Calculated properties

Within r2SCAN, of the electrons alone, at long wavelengths, lanthanum(III) tungstate (space group C2/c) is found to have a RI of 1.932 and a refractive index anisotropy (Δn) of 0.048.
Within r2SCAN+U, Ba3GaO3(BO3) (space group P-3) (no spin) is found to have an E_f of -2.81 eV atom⁻¹.
Within PBEsol+DMFT at 600 K, BaYMn₂O₆ (space group C2/m) is found to have a proportion of states on the magnetic ions at the poorer edge of the DMFT band gap, defined as 0 if the gap is absent or set by a broad band of 0.0 % and a site-averaged persistent magnetic moment μ_Mn in DMFT of 3.4 μ_B.
Within r2SCAN+rVV10, Na₃Mo₂Br₉ (space group P-62m) is found to have a crystallographic density D_x of 4.19 g/cc, a signed distance to the hull of all other phases (positive above) of 63 meV per atom and an E_coh per atom of 3.20 eV atom⁻¹.
Li₂Ni₁₂P₇ (space group P-6) was studied in r2SCAN, from the optical spectrum, where its intraband plasma frequency equals 2.76 eV.
Si2GeSn (space group Fmm2) (-0.5% uniaxial strain along [010]) was studied in DFT-r2SCAN (remark: doubtful: the gap is so narrow that the bands may be crossed or inverted), where its calculated energy band gap equals 0.06 eV.
Within r2SCAN+rVV10, In₁₃N₃ (space group R3m) is found to have a max. eigenvalue of the ω_p tensor of 6.63 eV and a plasma frequency anisotropy (ω_p,max − ω_p,min) of 4.57 eV.
Within HSEsol, zinc aluminum selenide (space group Pm) is found to have a total magnetic moment per atom of 0.00 Bohr magnetons per atom.
IrCu (space group P-6m2) was studied in DFT-r2SCAN, where its volume equals 13.2 A^3/atom.
V₂SiO₄ (space group Fd-3m) (double counting: following, kelvin: 600) was studied in PBEsol+DMFT at 600 K, where its proportion of states on the magnetic ions at the poorer edge of the DMFT band gap, defined as 0 if the gap is absent or set by a broad band equals 92 %.
K2Ca3Si3O10 (space group P-1) was studied in GW (G0W0@r2SCAN), where its calculated energy band gap equals 7.16 eV.
Within DFT-r2SCAN, Rb₂BeSiO₄ (space group Cmc2₁) is found to have a calculated energy band gap of 5.15 eV.
AsPO₄ (space group P2₁) was studied in HSE06, of the electrons alone, at long wavelengths, where its refractive index anisotropy (Δn) equals 0.222 and its RI equals 1.755.
Within DFT-r2SCAN, K₃Ta₃V₂O₁₄ (space group P31m) is found to have a clamped-ion permittivity ε_∞ computed with the r2SCAN functional of 4.32.
hexagonal zinc selenide was studied in mBJ, where its CBM effective mass equals 0.20 m₀. Experimentally, ZnSe (F-43m) has an electron mass of 0.14 m_e (298 K).
Within DFT-r2SCAN, CuAl2-type iron digermanide is found to have an E_f of 0.10 eV atom⁻¹.
Within DFT-PBEsol, disilicon dinitride oxide (space group Cmc2₁) (under 10 GPa pressure) is found to have a calculated direct gap E_g,dir of 5.705 eV.
indium oxyfluoride (space group R-3m) was studied in PET-OMAD-S (machine-learned potential), where its volume equals 11.9 A^3/atom. In the lab, InOF (Fddd) shows a volume of 12.48 Å³/atom (diffraction).
Ti₂Nb₅C (space group C2/m) was studied in r2SCAN+rVV10, where its total magnetic moment per atom equals 0.00 Bohr magnetons per atom.
Pb2BiVO6 (space group P21/c) was studied in r2SCAN+rVV10, where its crystallographic density D_x equals 7.99 g/cc, its signed distance to the hull of all other phases (positive above) equals -1 meV per atom and its E_coh per atom equals 4.92 eV atom⁻¹.
lithium aluminate (space group P3m1) was studied in DFT-r2SCAN, where its total magnetic moment per atom equals 0.00 Bohr magnetons per atom.
Within DFT-PBEsol, HfAl₂ (space group I4/mmm) is found to have a density of electronic states g(E) within roughly 0.2 eV on either side of the Fermi level of 0.438 states/eV per atom, an average v_F of 5.695 10⁵ m/s, an intraband plasma frequency ω_p (isotropic average) of 5.262 eV, a free-carrier plasma energy in the ab plane of 5.684 eV, a free-carrier plasma energy in the c direction of 4.297 eV and a (ρλ)_avg over directions of 12.88 10⁻¹⁶ Ω m².
YFe₂O₄ (space group R-3m) was studied in DFT-r2SCAN, where its max. atomic moment equals 3.55 μ_B, its saturation magnetization equals 0.00 T and its magnitude of the spin polarization at the Fermi level equals 0.0 %.
the (100) TaNbCN surface (space group Imm2) (4.5 Å thick film) was studied in DFT-PBEsol, where its WF equals 3.76 eV.
Within DFT-r2SCAN, Hf₂Ti₃Nb₃Ge₂ (space group I-4m2) is found to have a calculated energy band gap of 0.00 eV.
LaGaSb₂ (space group C222₁) was studied in DFT-r2SCAN, where its crystallographic density D_x equals 6.71 g/cc, its signed distance to the hull of all other phases (positive above) equals 65 meV per atom, its E_coh per atom equals 3.78 eV atom⁻¹ and its DOS(E_F) equals 0.23 per eV per atom.
Mg2ZrI6 (space group P3m1) (gap: HSE06, wavelength: 589, thickness: 500) was studied in PBE with spin-orbit coupling, by independent particles and with the shift to HSE06's gap, where its ion-clamped dielectric constant (independent-particle approximation, SOC included) equals 7.52.
Within DFT-r2SCAN, molybdenum (uniaxial strain ∥ [111]: +3%, transverse dimensions constant) is found to have an ab-plane ρ × λ of 6.565 10⁻¹⁶ Ω m², a ρλ product along [001] of 6.483 10⁻¹⁶ Ω m², an energy relative to the unstrained structure of 16.96 meV per atom and a uniaxial stress (tension positive) of 10.71 GPa.
Within DFT-PBE, ordered K₀.₅Na₀.₅HO (space group Pm) is found to have a volume of 15.0 A^3/atom.
boron nitride (space group F-43m) was studied in DFT-PBEsol, where its bulk elastic modulus equals 386 GPa. Measurements on it find a bulk modulus of 369 GPa (cubic).
CsRbSe (space group P4/nmm) was studied in DFT-HSE06, where its calculated energy band gap equals 2.70 eV.
Within SCAN, NaCl-type scandium monoselenide is found to have an E_f of -1.78 eV atom⁻¹.